Computed values

Task: estimate the PET-OMAD-S (machine-learned potential) result for YCu in Pm-3m.
Answer: bulk modulus 72 GPa
In experiments on YCu (Pm-3m), the bulk modulus is 70.1 GPa (single crystal, from measured single-crystal elastic constants).

Q: What does r²SCAN give for tetragonal Mo₂RhAl₅ in P4/mmm?
A: The bulk modulus is 165 GPa.

Q: What does r²SCAN give for monoclinic Cs₃TaSnSb₄ in P2₁?
A: The bulk modulus is 10 GPa.

Task: estimate the r²SCAN+rVV10 result for trigonal RbCo₂GeO₆ in P312.
Answer: bulk modulus 79 GPa

Task: estimate the GFN1-xTB (tight binding) result for w-boron nitride.
Answer: bulk modulus 388 GPa
When it is measured, the bulk modulus is 400 GPa (wurtzite, 300 K).

Task: estimate the r²SCAN result for trigonal RuOs₈Pd in P3m1 (spin-restricted).
Answer: bulk modulus 378 GPa

Q: What does GGA-PBEsol give for tetragonal Ta₂Mo₂CN in I4̄m2?
A: The bulk modulus is 283 GPa.

Q: What does r²SCAN give for SnTe in R3m?
A: The bulk modulus is 31 GPa.
As measured, SnTe (cubic, Fm-3m) has a bulk modulus of 45.7 GPa (single crystal, 80 K, from single-crystal elastic constants).